crystal & symmetry & case & functional & effective mass of electrons [m_e] & experiment \\
\hline
zinc-blende CdSe & #216 & (001) plane strained biaxially by +0.5% & RPBE & 0.06 & CdSe (F-43m): electron mass = 0.119 m_e (film, doped, 10.5 nm, 4.2 K, cyclotron resonance) \\
trigonal ordered AgI$_{0.5}$Cl$_{0.5}$ & #156 & - & r²SCAN+rVV10 & 0.28 & - \\
zinc-blende GaP & F-43m & - & GLLB-SC & 0.32 & electron mass = 0.35 m_e (zincblende, X minimum) \\
tetragonal ordered AlP$_{0.5}$Sb$_{0.5}$ & #115 & uniaxial strain ∥ [001]: +1.5% & WC & 0.26 & - \\